Calculated properties

PBE0 run on ordered GaP₀.₆As₀.₄ (I4̄m2, No. 119) finished: theoretical band-gap energy = 2.7 eV [experimental value: GaP0.6As0.4 (alloy, F-43m): band gap 2.1 eV (300 K)]
r2SCAN+rVV10 run on TlPF6 (P63/mmc) finished: theoretical band-gap energy = 6.2 eV